Simulation summary

Within r²SCAN, Zn₂Rh₇Sr₃ [R-3m, No. 166] is found to have a V/N of 18.1 Å³ per atom.
Within HSE, Cs2Sn(NH2)6 [P-3] is found to have an electronic dielectric constant of 2.98, an index of refraction of 1.73, a birefringence of 0.051, an electronic zero-frequency reflectivity R(0) of 0.071 and an electronic polarizability α_e of 21.5 Å³ per formula unit.
Within r²SCAN, BiCO₃F [P-62m, No. 189] is found to have an average high-frequency dielectric constant ε_∞ of 4.17.
Within r²SCAN, Ga₃FeHf₄ [Pmm2, No. 25] is found to have a D(E_F) of 0.61 per eV per atom.
Within r²SCAN, ZnCa [Cmcm, No. 63] is found to have a unit-cell parameter a of 4.211 Å, a lattice constant b of 11.17 Å, a c-axis lattice parameter of 4.453 Å, a density of 3.343 g/cm3, an average nearest-neighbor distance of 2.855 Å and a d_min(Zn–any atom) of 2.598 Å. When ZnCa (Cmcm) is measured, a = 4.202, b = 11.61, c = 4.442 Å (quoted from ICSD entry 58944, on the paper's own axes) and the density is 3.23 g/cm³ (CrB type, X-ray density, X-ray diffraction).
Within r²SCAN, Pt₄B [Ccce, No. 68] is found to have a calculated band gap in the presence of spin-orbit coupling of 0.00 eV.
V_{Ga} in Al₇GaN₈ [Cm, No. 8] (optimal growth conditions for forming the defect) was studied in r2SCAN with HSE06 band edges, where its ΔE_f(q = +3) with the Fermi energy at the VBM equals 4.79 eV, its ΔE_f(q = -2) with the Fermi energy at the VBM equals 11.81 eV and its ΔE_f(q = -3) with the Fermi energy at the VBM equals 15.05 eV.
Sr₂GeSe₄ [Ama2, No. 40] was studied in r2SCAN with spin–orbit coupling, where its bandgap (r2SCAN, SOC included) equals 2.07 eV. Experiment gives it a band gap of 2.0 eV (optical).